r2SCAN+rVV10 gives K4ScNp3Se8 (No. 166) an atomic volume of 29.2 Å^3/atom.
r2SCAN gives Ca3InP3 (No. 62) an atomic volume of 24.1 Å^3/atom.
r2SCAN gives cubic perovskite strontium molybdate(IV) an atomic volume of 12.7 Å^3/atom.
r2SCAN gives YSc2Zn2 (No. 63) an atomic volume of 21.4 Å^3/atom.
GFN1-xTB (tight binding) predicts that CaGa4O7 (C2/c) (+1.6% uniaxial strain along [100]) has an atomic volume of 13.4 Å^3/atom. Experiment gives unstrained CaGa4O7 (C2/c) a volume of 13.36 Å³/atom (diffraction).
rigid-ion Morse (force field) gives high-pressure clinoenstatite (magnesium metasilicate) an atomic volume of 11.0 Å^3/atom. In the lab, MgSiO3 (Pbca) shows a volume of 10.41 Å³/atom (diffraction).
r2SCAN+D3(BJ) predicts that tin(IV) selenide (No. 115) has an atomic volume of 30.2 Å^3/atom. In experiments on SnSe2 (P-3m1), the volume is 25.64 Å³/atom (diffraction).
MACE-MPA-0 (machine-learned potential) predicts that Mg6Ir2Ag (P-3m1) has an atomic volume of 17.4 Å^3/atom.